According to PBEsol, HfBaSb$_2$O$_8$ (C2/m, No. 12) (+1.5% biaxial strain in the (001) plane) (remark: doubtful) has a hole conductivity effective mass (directional harmonic mean) of 3.517 m_0.
At the optPBE-vdW level, the (110) Zn$_2$Pd$_3$Nb surface (P4/mmm, No. 123) (8.0 Å film) shows a vacuum work function of 4.63 eV.
At the r2SCAN level, Al$_2$Ir$_2$CoMnHf$_2$ (P-4m2, No. 115) shows a 5d-projected local density of states at the Fermi level per eV per hafnium atom of 0.27, a 3d-projected local density of states at the Fermi level per eV per manganese atom of 0.58, a 3d-projected local density of states at the Fermi level per eV per cobalt atom of 0.16, a 5d-projected local density of states at the Fermi level per eV per iridium atom of 0.20 and a 3p-projected local density of states at the Fermi level per eV per aluminum atom of 0.16.
According to HSE06 with spin–orbit coupling, holes in Cu2MgSiS4 (I-42m) has a (PF/τ)_max (300 K) of 18 ×10¹⁰ W/(m K² s), a (PF/τ)_max (600 K) of 54 ×10¹⁰ W/(m K² s) and a (PF/τ)_max (900 K) of 80 ×10¹⁰ W/(m K² s).
At the rVV10 level, a sheet of Ca2MnI6 (R-3) (1 layer) shows a magnetic moment per atom of 0.56 μB per atom.
According to revPBE, ammonium chloride phase III has an enthalpy of formation of -0.50 eV/atom. Experiment gives NH4Cl (solid, Pm-3m) a formation enthalpy of -314.4 kJ/mol (298 K).
At the PET-OMat-S (machine-learned potential) level, MnCu$_2$SiS$_4$ (I-42m, No. 121) shows a min. optical phonon freq. at Γ (imag. as negative) of 81.09 cm-1.
According to r2SCAN0, monoclinic copper germanium sulphide (+3.38% shear strain between [001] and [010]) has a calculated energy band gap of 2.24 eV. Experiment gives unstrained Cu2GeS3 (Cc) a band gap of 1.65 eV (powder, 295 K, quantum-efficiency edge).